- 1T'-MoTe$_2$, ultrathin sheet, number of layers: 2: PBE+D3(BJ) cleavage energy 0.62 J/m2
- 2H beta-CuSCN: r²SCAN density 2.98 g/cm³, energy above competing phases 282 meV/atom, cohesive energy 4.68 eV/atom [measured: CuSCN (phase not stated): density = 2843 kg/m³ (298 K)]
- ScAs$_2$P$_3$ [P2$_1$/m, #11]: r²SCAN density 3.98 g/cm³, cohesive energy 3.81 eV/atom
- FeCl2 [P42/nmc]: r²SCAN+U+rVV10 largest atomic moment 3.50 μB, magnetisation 0.00 T, lead of parallel spins over the best other order -23 meV per magnetic atom [measured: FeCl2 (R-3m): ordered moment = 4.5 μB (for Fe, neutron diffraction); FeCl2 (phase not stated): saturation magnetisation = 0.758 T (single crystal, along c, 1.3 K, field-induced saturation of a metamagnet)]
- LiFePt3O8 [R-3m]: r²SCAN density 8.25 g/cm³, energy above competing phases 67 meV/atom, cohesive energy 4.51 eV/atom
- Nb$_4$TaSi$_3$ [I4/mcm, #140]: r²SCAN density 8.24 g/cm³, energy above competing phases -12 meV/atom, cohesive energy 6.70 eV/atom, states at Fermi level 0.37 per eV per atom
- PbHf2O5 [Amm2]: PBE density 9.23 g/cm³, energy above competing phases 55 meV/atom, cohesive energy 6.74 eV/atom
- Ta$_3$ZrC$_4$ [Pmmm, #47]: r²SCAN density of states within about 0.2 eV of the Fermi level 0.306 states/eV per atom
- TaNbNF7 [Ima2]: r²SCAN+rVV10 density 4.92 g/cm³, energy above competing phases 38 meV/atom, cohesive energy 5.65 eV/atom
- AuCa$_2$LiP$_2$ [Pnma, #62]: r²SCAN density 4.77 g/cm³, energy above competing phases 33 meV/atom, cohesive energy 3.73 eV/atom
- LaKO$_2$ [R-3m, #166]: G0W0 from r²SCAN least direct gap by G0W0 from r2SCAN 5.85 eV, excess of the least direct gap over the band gap by G0W0 from r2SCAN 0.00 eV
- InRbTe$_2$ [I4/mcm, #140], temperature: 300: Boltzmann equation in PET-MAD, on a structure that the potential relaxed and DFT didn't mean lattice thermal conductivity at 300 K by the Boltzmann equation in a learned potential 1.18 W/(m K), lattice thermal conductivity in its best direction at 300 K by the Boltzmann equation in a learned potential 2.08 W/(m K), lattice thermal conductivity in its worst direction at 300 K by the Boltzmann equation in a learned potential 0.73 W/(m K), ratio of the best direction's lattice thermal conductivity to the worst's at 300 K by the Boltzmann equation in a learned potential 2.84, mean lattice thermal conductivity with one isotope of each element at 300 K by the Boltzmann equation in a learned potential 1.19 W/(m K), mean width of the phonons, as a share of their frequency, at 300 K by the Boltzmann equation in a learned potential 2.6 %
- LiI [P6$_3$mc, #186]: SCAN calculated smallest direct gap 5.032 eV [measured: LiI (P63mc): optical gap = 6.12 eV (film, exciton spectrum)]
- NiMnGe [P4/nmm, #129]: PBE magnetic moment 0.99 μB/atom
- K3O(N3) [P21/c]: r²SCAN+rVV10 density 2.14 g/cm³, cohesive energy 3.49 eV/atom
- Ca$_3$NSb [Pm-3m, #221], (111)-plane biaxial strain: -3%: PBE (remark: doubtful: the gap is so narrow that the bands may be inverted) hole mass (harmonic mean over directions) 0.124 m_e